{"compound": "layered perovskite neodymium dititanate", "system": "temperature: 300", "method": "Boltzmann equation in r²SCAN", "κl,avg at T = 300 K (r²SCAN) [W/(m K)]": 2.93, "smallest eigenvalue of the κL tensor at 300 K (r2SCAN-BTE) [W/(m K)]": 1.94, "lattice thermal conductivity anisotropy ratio κ_max/κ_min at 300 K (BTE, r2SCAN)": 1.90, "mean relative phonon linewidth at 300 K (r2SCAN) [%]": 2.7, "proportion of κL due to wave-like phonon tunnelling at 300 K (Boltzmann equation, r2SCAN) [%]": 25.00}
{"compound": "Bi2Te3-type In2Te3", "space_group": "R-3m", "measured": "In2Te3 (F-43m): volume 35.18 Å³/atom (diffraction)", "method": "rVV10", "mean atomic volume [A^3/atom]": 32.2}
{"compound": "AuSn(101̄1) on a TiTc(100) substrate", "method": "r²SCAN+rVV10", "ideal work of separation (W_sep) [J m⁻²]": 3.82, "d_min (film–substrate) [Å]": 2.69, "work function difference (film minus the substrate) [eV]": 0.10}
{"compound": "Zn₇Hf", "space_group": "Fm3̄m", "method": "PET-OMat-S (machine-learned potential)", "lowest optical phonon frequency at Γ (imaginary shown as negative) [cm-1]": -51.80}
{"compound": "Zn₄MgO₅", "space_group": "P3m1", "system": "N_O defect", "method": "the study of a defect (r²SCAN, against HSE06's band edges)", "mid-gap defect formation energy in the most favourable chemical-potential limit [eV]": 2.38}
{"compound": "MnPd2As", "space_group": "Fm-3m", "system": "(110) surface", "method": "r²SCAN", "surface energy per unit area [J m⁻²]": 0.90}
{"compound": "Co2GeO4", "space_group": "Fd-3m", "method": "r²SCAN+U", "conduction-band density-of-states effective mass [mₑ]": 0.38, "Nc at 300 K [per cm³]": 5.9e+18, "gap to the next-higher conduction band in the same spin channel [eV]": 0.52, "hole effective mass [mₑ]": 7.0, "density-of-states mass md* for holes [mₑ]": 6.1, "Nv at 300 K [per cm³]": 3.8e+20}
{"compound": "amorphous Si65B26Al9 oxide", "method": "r²SCAN+rVV10", "remark": "a learned potential made the glass", "material density [g/cm^3]": 2.133, "E [GPa]": 56.355, "average cation CN": 3.744, "average distance between bonded atoms [Å]": 1.580, "ΔEf [eV/atom]": -2.859}
{"compound": "ZnPa₂Si₃", "space_group": "P6̄m2", "method": "r²SCAN", "real part ε1 of the complex permittivity for 633 nm light": 5.9, "imaginary dielectric function ε2(633 nm)": 18}
{"compound": "Pd4Cu5Sb", "space_group": "P-1", "method": "r²SCAN", "computed band gap in the presence of spin-orbit coupling [eV]": 0.00}
{"compound": "ilmenite-type VCuO₃", "space_group": "R3̄", "method": "r²SCAN + SOC", "remark": "The undoped crystal's own electrons and holes change the coefficient by 10 μV/K or more up to 10¹⁹ per cm³ at 600 K and up to 10²⁰ at 900 K, and the second set's often at heavier doping and lower temperature too. Those values, of which some even have their sign reversed, hang on the gap, and on giving electrons and holes the same relaxation time. r2SCAN usually makes a gap too narrow. HSE06 gives these bands a gap of 1.43 eV", "carrier concentration n = p in the undoped material at 600 K [per cm³]": 3.3e+18, "carrier concentration n = p in the undoped material at 900 K [per cm³]": 5.8e+19}
{"compound": "RhRuFeGe", "space_group": "F4̄3m", "method": "HSE12", "magnetic moment [μB/atom]": 1.25}